iron cobalt phosphide (FeCoP6) (C2/m) / r2SCAN / energy above the hull (EAH) 47 meV/atom / cohesive energy of the solid 4.11 eV atom⁻¹ / DOS(E_F) 0.05 per eV per atom / Sommerfeld constant without mass enhancement 0.96 mJ/(mol K²) / crystal density 4.32 g/cc
nickel germanide (NiGe) (P4/nmm) / r2SCAN, harmonic, at constant volume / r²SCAN-calculated harmonic lattice heat capacity C_v at 298 K 47.0 J/(mol K)
intermetallic TaNbRhPt (Pmmm) / r2SCAN / energy above the hull (EAH) 2 meV/atom / cohesive energy of the solid 7.00 eV atom⁻¹ / DOS(E_F) 0.65 per eV per atom / Sommerfeld constant without mass enhancement 6.16 mJ/(mol K²) / crystal density 14.97 g/cc / ΔH_f (incl. SOC) -0.621 eV atom⁻¹
intermetallic Ca3Ni7Zn2 (R-3m) / r2SCAN / energy above the hull (EAH) 0.0 meV/atom / cohesive energy of the solid 3.68 eV atom⁻¹ / DOS(E_F) 0.72 per eV per atom / Sommerfeld constant without mass enhancement 20.4 mJ/(mol K²) / crystal density 6.20 g/cc
co-substituted Ag3Sn (Au on 4/18 Ag sites, Pb on 1/6 Sn sites) / r2SCAN / volume change vs. the unreacted elements -4.78 % / heat of formation (ΔH_form) -0.0295 eV/atom / E(compound) − E(competing phases) 0.040 eV/atom
CaNi2Si2 (I4/mmm) / r2SCAN / vibrational entropy at 50 K 6.5 J/(mol K) / vibrational entropy at 100 K 32.0 J/(mol K) / vibrational entropy at 200 K 86.5 J/(mol K) / vibrational entropy at 298 K 128.5 J/(mol K) / vibrational entropy at 600 K 210.5 J/(mol K) / vibrational entropy at 1000 K 273.0 J/(mol K)
Ca2YbBN3 (P4/mmm) / r2SCAN / energy above the hull (EAH) 17 meV/atom / cohesive energy of the solid 5.13 eV atom⁻¹ / DOS(E_F) 0.56 per eV per atom / Sommerfeld constant without mass enhancement 9.17 mJ/(mol K²) / crystal density 5.16 g/cc / ΔH_f (incl. SOC) -1.317 eV atom⁻¹
intermetallic RuAl2 (I4/mmm) / PET-OMAD-S (machine-learned potential) / minimum optical phonon frequency ω_min at the Γ point (imaginary modes negative) 235.4 1/cm / linear CTE α_avg (300 K) 8.954 ppm/°C / linear thermal expansion coefficient perpendicular to the c axis at 300 K 6.365 ppm/°C / α_c at 300 K 14.13 ppm/°C / overall Grueneisen parameter (T = 300 K) 1.690 / isobaric heat capacity at 300 K 65.94 J/(mol K); vs measured: RuAl2 (orthorhombic TiSi2 type, Fddd): heat capacity = 62.01 J/(mol K) (ceramic, 300 K, laser flash)
ErAuPb (F-43m) / r2SCAN (remark: 4f levels left out) / energy above the hull (EAH) 0.0 meV/atom / DOS(E_F) 0.04 per eV per atom / Sommerfeld constant without mass enhancement 0.27 mJ/(mol K²) / crystal density 12.4 g/cc / ΔH_f (incl. SOC) -0.807 eV atom⁻¹
intermetallic Sc2Sn (P63/mmc) / r2SCAN, harmonic, at constant volume / r²SCAN-calculated harmonic lattice heat capacity C_v at 298 K 70.8 J/(mol K)
Cu3Zn4 (P63/m) / r2SCAN / energy above the hull (EAH) 27 meV/atom / cohesive energy of the solid 2.60 eV atom⁻¹ / DOS(E_F) 0.26 per eV per atom / Sommerfeld constant without mass enhancement 4.34 mJ/(mol K²) / crystal density 8.47 g/cc
TiPd7 (I4/mmm) / r2SCAN / energy above the hull (EAH) 9 meV/atom / cohesive energy of the solid 4.55 eV atom⁻¹ / DOS(E_F) 0.81 per eV per atom / Sommerfeld constant without mass enhancement 15.20 mJ/(mol K²) / crystal density 11.08 g/cc
Li3Pt2As (I41/amd) / r2SCAN / energy above the hull (EAH) 0.0 meV/atom / cohesive energy of the solid 3.89 eV atom⁻¹ / DOS(E_F) 0.24 per eV per atom / Sommerfeld constant without mass enhancement 3.42 mJ/(mol K²) / crystal density 9.98 g/cc / ΔH_f (incl. SOC) -0.712 eV atom⁻¹
lanthanum yttrium rhodium germanide (LaYRhGe) (Amm2) / r2SCAN / energy above the hull (EAH) 56 meV/atom / cohesive energy of the solid 5.24 eV atom⁻¹ / DOS(E_F) 0.64 per eV per atom / Sommerfeld constant without mass enhancement 6.04 mJ/(mol K²) / crystal density 6.98 g/cc
intermetallic Co2Al3 (101) (I4/mmm), film thickness 8.6 Å / PBEsol+DMFT / coefficient of the T-linear term in the electronic heat capacity 19.390 mJ/(mol K²)
intermetallic La4Ru2Zn (R-3m) / r2SCAN / energy above the hull (EAH) 91 meV/atom / cohesive energy of the solid 4.52 eV atom⁻¹ / DOS(E_F) 0.74 per eV per atom / Sommerfeld constant without mass enhancement 12.25 mJ/(mol K²) / crystal density 7.07 g/cc
ordered BeTe0.5Se0.5 (I-42d) / r2SCAN / C_V,m at 50 K 9.6 J/(mol K) / C_V,m at 100 K 20.2 J/(mol K) / C_V,m at 200 K 33.6 J/(mol K) / C_V,m at 298 K 40.6 J/(mol K) / C_V,m at 600 K 47.2 J/(mol K) / C_V,m at 1000 K 48.8 J/(mol K)
SrAg2Sb2 (I4/mmm) / r2SCAN+rVV10 / energy above the hull (EAH) 66 meV/atom / cohesive energy of the solid 3.23 eV atom⁻¹ / DOS(E_F) 0.43 per eV per atom / Sommerfeld constant without mass enhancement 5.10 mJ/(mol K²) / crystal density 6.97 g/cc / ΔH_f (incl. SOC) -0.455 eV atom⁻¹
intermetallic Sc6Ir5Ga (Immm) / r2SCAN / energy above the hull (EAH) 13 meV/atom / cohesive energy of the solid 6.25 eV atom⁻¹ / DOS(E_F) 0.18 per eV per atom / Sommerfeld constant without mass enhancement 5.2 mJ/(mol K²) / crystal density 10.67 g/cc / ΔH_f (incl. SOC) -1.022 eV atom⁻¹
intermetallic Ta3Mo5 (Im-3m) / r2SCAN / energy above the hull (EAH) 27 meV/atom / cohesive energy of the solid 6.67 eV atom⁻¹ / DOS(E_F) 0.47 per eV per atom / Sommerfeld constant without mass enhancement 8.88 mJ/(mol K²) / crystal density 12.98 g/cc / ΔH_f (incl. SOC) -0.173 eV atom⁻¹
zinc vanadium selenide (ZnV2Se4) (C2/m) / PBEsol+DMFT / coefficient of the T-linear term in the electronic heat capacity 25.907 mJ/(mol K²)
intermetallic ZrPd14Au (P4/mmm) / r2SCAN / energy above the hull (EAH) 16 meV/atom / cohesive energy of the solid 4.40 eV atom⁻¹ / DOS(E_F) 1.08 per eV per atom / Sommerfeld constant without mass enhancement 40.5 mJ/(mol K²) / crystal density 12.01 g/cc / ΔH_f (incl. SOC) -0.247 eV atom⁻¹
hafnium indium carbide (Hf2In2C) (R-3m) / r2SCAN / energy above the hull (EAH) 34 meV/atom / cohesive energy of the solid 5.65 eV atom⁻¹ / DOS(E_F) 0.33 per eV per atom / Sommerfeld constant without mass enhancement 3.90 mJ/(mol K²) / crystal density 10.23 g/cc / ΔH_f (incl. SOC) -0.626 eV atom⁻¹
intermetallic Sc5Rh4Zn (P4/mmm) / r2SCAN / energy above the hull (EAH) 1 meV/atom / cohesive energy of the solid 5.28 eV atom⁻¹ / DOS(E_F) 0.34 per eV per atom / Sommerfeld constant without mass enhancement 7.9 mJ/(mol K²) / crystal density 6.89 g/cc
Ti4C3O (R-3m) / PBEsol+DMFT / coefficient of the T-linear term in the electronic heat capacity 8.128 mJ/(mol K²)
intermetallic RuCo5Cu2 (Immm), shear strain of +3% between the [001] and [100] directions / PBEsol+DMFT / coefficient of the T-linear term in the electronic heat capacity 133.20 mJ/(mol K²)
intermetallic La6NiGa2 (P-62m) / r2SCAN / energy above the hull (EAH) 42 meV/atom / cohesive energy of the solid 4.13 eV atom⁻¹ / DOS(E_F) 0.89 per eV per atom / Sommerfeld constant without mass enhancement 18.81 mJ/(mol K²) / crystal density 6.63 g/cc
intermetallic Zr6PdBi2 (P-62m) / r2SCAN / energy above the hull (EAH) 0.0 meV/atom / cohesive energy of the solid 5.23 eV atom⁻¹ / DOS(E_F) 0.65 per eV per atom / Sommerfeld constant without mass enhancement 13.77 mJ/(mol K²) / crystal density 8.69 g/cc / ΔH_f (incl. SOC) -0.449 eV atom⁻¹
intermetallic Cr8Ru (I4/mmm) / r2SCAN / energy above the hull (EAH) 49 meV/atom / cohesive energy of the solid 3.75 eV atom⁻¹ / DOS(E_F) 0.26 per eV per atom / Sommerfeld constant without mass enhancement 5.49 mJ/(mol K²) / crystal density 7.34 g/cc
NaTiO(AsO4) (P21/c) / r2SCAN / C_V,m at 50 K 21.6 J/(mol K) / C_V,m at 100 K 62.4 J/(mol K) / C_V,m at 200 K 117.6 J/(mol K) / C_V,m at 298 K 147.2 J/(mol K) / C_V,m at 600 K 181.6 J/(mol K) / C_V,m at 1000 K 192.8 J/(mol K)
Mn8PoO16 (P-1) / r2SCAN+U / energy above the hull (EAH) 52 meV/atom / DOS(E_F) 0.15 per eV per atom / Sommerfeld constant without mass enhancement 8.8 mJ/(mol K²) / crystal density 5.38 g/cc / ΔH_f (incl. SOC) -1.786 eV atom⁻¹
intermetallic W4Ni3 (P6/mmm) / PBEsol+DMFT / coefficient of the T-linear term in the electronic heat capacity 23.744 mJ/(mol K²)